Measured properties

## MoS2 (β (hP6), P63/mmc, 6 atoms per cell)
Measured results
unit cell volume: 106.3 Å³

## C7H3S2 (C2/c, Z = 8, 298 K, diffraction)
Measured results
unit cell volume: 1208 Å³

## AgH2C3N3O2 (P21/c, 44 atoms per cell, 120 K, diffraction)
Measured results
unit cell volume: 508.6 Å³

## ZrCo3B2 (R-3m, hexagonal axes, 54 atoms per cell, polycrystal, powder XRD)
Measured results
unit cell volume: 561.4 Å³

## K2Hg(CN)4 (spinel, Fd-3m, Z = 8)
Measured results
unit cell volume: 2078 Å³

## FeSn2 (CuAl2 type, I4/mcm, Z = 4)
Measured results
unit cell volume: 227.1 Å³

## Cd5B3ClO9 (Cm, 36 atoms per cell, 296 K, diffraction)
Measured results
unit cell volume: 450 Å³

## MnAl2O4 (spinel, Fd-3m, Z = 8)
Measured results
unit cell volume: 565.8 Å³

## MnKP3O9 (benitoite type, P-6c2, 28 atoms per cell)
Measured results
unit cell volume: 385.5 Å³

## MgCu2 (C15, Fd-3m, 24 atoms per cell)
Measured results
unit cell volume: 348 Å³

## Yb2Au (Pnma, Z = 4, diffraction)
Measured results
unit cell volume: 335.7 Å³

## Cu2FeSnS4 (tI16 sphalerite superstructure, I-42m, Z = 2)
Measured results
unit cell volume: 321.6 Å³

## SnP (NaCl type, Fm-3m, 8 atoms per cell)
Measured results
unit cell volume: 169.7 Å³

## SrMgF4 (P21, Z = 12, 298 K, diffraction)
Measured results
unit cell volume: 958.3 Å³

## CuAlS2 (chalcopyrite, I-42d, 16 atoms per cell)
Measured results
unit cell volume: 294 Å³

## Ca2FeCuSO3 (P4/nmm, Z = 2, 300 K, synchrotron powder X-ray diffraction)
Measured results
unit cell volume: 219.4 Å³